Simulation summary

crystal  space group  system  theory  remark  result  measured
K2NaAuTe2  No. 72  -  PBE  -  ΔHf -0.80 eV per atom  -
Li4Al4Si3  No. 71  wavelength: 300, thickness: 10  PBEsol  -  lowest of the three principal plasma energies 3.86 eV; reflectivity R(λ = 300 nm) 75 %; localised surface plasmon Q factor (−ε1/ε2) for 300 nm light 1.40; CIE 1976 lightness (L*) 84; a* 0.00; color coordinate b* -1  -
Cd5Se2Te3  No. 8  silver replacing cadmium (site 3 of 5), 1 in every 15 substituted  PBE  doubtful: the moment doesn't fit the electron count, so bands are partly filled on this k-mesh  calculated electronic gap between occupied and empty levels 0.000 eV  -
As/Cl co-doped WS2 (As: 10^18 cm⁻³, Cl: 10^19.3 cm⁻³, growth temperature: 650 °C, anion share: 0.3)  -  -  Ours   (r2SCAN)  -  log10 of the hole concentration in cm⁻³ 0.7752; supersaturation in energy terms 0.972 eV  -
matlockite-type CaFCl  -  (001)-plane biaxial strain: +1.5%  LDA  -  calculated band-gap energy 5.39 eV  -
B2 HfPt  Pm-3m  -  PBE  -  mean atomic volume 18.5 Å³/atom  volume = 16.85 Å³/atom (diffraction)
CoSO4  No. 63  -  PBE0  -  electronic band gap at the PBE0 level 5.67 eV  -
NaYSi2O4(OH)4  No. 1  -  HSE06  -  calculated smallest valence-to-conduction band separation at the same k-point 7.12 eV; crystallographic density Dx 3.27 g/cm³  -
PtCuAl3  No. 156  -  EAM (force field)  -  lowest zone-center optical phonon frequency (negative if imaginary) 61.97 cm⁻¹  -
Li2ReRuP2  P-4m2  -  r²SCAN  -  ΔHf -0.57 eV per atom  -
KF3  No. 166  -  HSE06  -  mean atomic volume 15.5 Å³/atom  -
Rb2MnCl5  No. 123  bands: r2scan, kelvin: 600  r2SCAN+DMFT on the frontier bands at 600 K, paramagnetic  -  paramagnetic gap from DMFT on the frontier bands 2.1 eV; long-lived local moment along one axis from paramagnetic DMFT on the frontier bands 3.9 Bohr magnetons; instantaneous m_loc along one axis (DMFT, frontier bands) 3.88 Bohr magnetons  -
ZrN  No. 194  (11-20)-plane biaxial strain: -1.5%  PET-MAD-S 1.6 (machine-learned potential)  without LO-TO splitting  ω_max(Γ) 659 cm⁻¹  -
L12 Pt3Sn  No. 221  pressure: 4 GPa  PBEsol  -  unit-cell edge length a 3.984 Å; crystallographic density Dx 18.48 g/cm³; mean nearest-neighbor separation 2.817 Å; shortest bond length from Sn to its first coordination sphere 2.817 Å; largest Sn–ligand distance in the first coordination shell 2.817 Å; relative volume variation -1.652 %  Pt3Sn (ordered Cu3Au type, Pm-3m) at ambient pressure: a = 3.993 Å
MgZn(SeCN)4  No. 146  -  r²SCAN  -  crystallographic density Dx 2.69 g/cm³; energy relative to competing phases 424 meV/atom; atomization energy per atom 4.41 eV per atom  -
SbSeI  No. 62  -  r2SCAN+D4  -  crystallographic density Dx 5.58 g/cm³; energy relative to competing phases -37 meV/atom  density = 5.88 g/cm³ (298 K, X-ray)
MnFeGe2  No. 4  -  r²SCAN  -  maximum on-site magnetic moment 2.97 Bohr magnetons; μ0M 1.01 T; abs(P(EF)) 3 %; energy change from FM to the most stable non-FM ordering 9 meV per magnetic atom  -
Cs4Cl3F  No. 221  -  LDA  doubtful: the cell and its end members may not have kept one structure  enthalpy of mixing ΔH_mix from the Fm-3m end members CsF and CsCl 73.32 meV/atom  -
OsInGa2  No. 14  -  r²SCAN  -  magnetization M 0.00 μB per atom  -
SrCoTi2O6  No. 146  -  r2SCAN+U  -  mean atomic volume 11.3 Å³/atom  -
LuScS3  No. 44  -  r2SCAN+rVV10  -  ΔHf -2.25 eV per atom  -
CoF2  No. 164  -  r2SCAN+U  -  magnetization M 0.50 μB per atom  -
ZnMnCrO4  No. 15  -  r2SCAN+U  -  calculated band-gap energy 1.23 eV  -
CsLiZnS2  No. 16  start: r²SCAN  GW (G₀W₀@r2SCAN)  -  calculated band-gap energy 4.65 eV  -